Simulation summary

* monoclinic Cs2MnO3 (#12): r²SCAN+U largest atomic moment 2.27 μB, magnetisation 0.00 T, lead of parallel spins over the best other order -99 meV per magnetic atom
* LaRu3Zn2 (P6/mmm): r2SCAN density 9.11 g/cm³, cohesive energy 4.43 eV/atom, states at Fermi level 0.57 per eV per atom
* rhombohedral NiICl (#160): r²SCAN+rVV10 calculated band gap 0.9 eV
* half-Heusler TiCoSb (F-43m), +1.2% biaxial strain in the (001) plane: PBEsol calculated band gap 1.0 eV
* Li2ThN2 (P-3m1): r2SCAN net moment 0.0 μB per atom
* monoclinic ZrTiS4 (#10): r2SCAN electronic permittivity 11.03
* α-BeSO4, (001) in-plane biaxial strain of -1%: PBEsol volume 12 Å³ per atom [experimental value: unstrained BeSO4 (I-4): volume 11.59 Å³/atom (diffraction)]
* hexagonal TiBeB (#187): r2SCAN density 3.86 g/cm³, cohesive energy 5.47 eV/atom, states at Fermi level 0.345 per eV per atom
* cubic Li2PbGe (#225): r²SCAN+rVV10 density 6.60 g/cm³, energy above competing phases 88 meV/atom, cohesive energy 2.82 eV/atom, states at Fermi level 0.19 per eV per atom
* orthorhombic RbKO2 (#59): r2SCAN net moment 0.0 μB per atom
* rhombohedral Pt2IrTe4 (#166): r²SCAN+rVV10 energy of formation -0.3 eV per atom
* monoclinic CsCdAsO4 (#9): r²SCAN, of the electrons alone, at long wavelengths refractive index 1.690, birefringence 0.029
* hcp Sc (P63/mmc): r2SCAN resistivity times mean free path, ρλ (in the basal plane) 14.79 10⁻¹⁶ Ω m², resistivity times mean free path, ρλ (along c) 5.095 10⁻¹⁶ Ω m², Poisson's ratio (Hill average) 0.283, longitudinal speed of sound in a polycrystal 5.558 km/s, transverse speed of sound in a polycrystal 3.058 km/s, elastic Debye temperature 347.5 K [experimental value: Poisson's ratio 0.279 (α), longitudinal speed of sound 5.57 km/s, transverse speed of sound 3.07 km/s, Debye temperature 360 K (compiled low-temperature limit)]
* trigonal TlScSe2 (#164), (0001) slab: r²SCAN+rVV10 surface energy 0.3 J/m²
* orthorhombic ThBiPo (#62): r²SCAN+rVV10 energy of formation -0.8 eV per atom
* hexagonal PbPrCl5 (#187): r²SCAN+rVV10 (remark: 4f levels left out) calculated band gap 3.0 eV
* rhombohedral LaInSc2O6 (#146): HSE06 calculated smallest direct gap 4.802 eV
* ThCo (Cmcm): r2SCAN shear modulus 23 GPa, Young's modulus 63 GPa
* hexagonal TiMnGa (#194): PBE density 6.53 g/cm³, energy above competing phases 44 meV/atom, cohesive energy 4.24 eV/atom, states at Fermi level 0.56 per eV per atom
* L12 PtCu3, uniaxially strained by -1.2% along [001]: PBEsol density of states within about 0.2 eV of the Fermi level 0.458 states/eV per atom, mean Fermi velocity 5.044 10⁵ m/s, Drude plasma energy (mean over directions) 6.633 eV, Drude plasma energy (in the basal plane) 6.588 eV, Drude plasma energy (along c) 6.721 eV, resistivity times mean free path, ρλ (mean over directions) 8.557 10⁻¹⁶ Ω m²
* orthorhombic BiSCl (#62): r2SCAN density 5.63 g/cm³, energy above competing phases -35 meV/atom, cohesive energy 2.94 eV/atom [experimental value: density 6.04 g/cm³ (298 K, X-ray)]
* cubic Li2HgBi (#225): r²SCAN+rVV10, from the optical spectrum plasma energy of the free electrons 6.60 eV
* tetragonal NbCu2Ir (#123): PBEsol bulk modulus 217 GPa
* L12 NbZn3 (Pm-3m): r2SCAN volume 15 Å³ per atom [experimental value: volume 15.22 Å³/atom (diffraction)]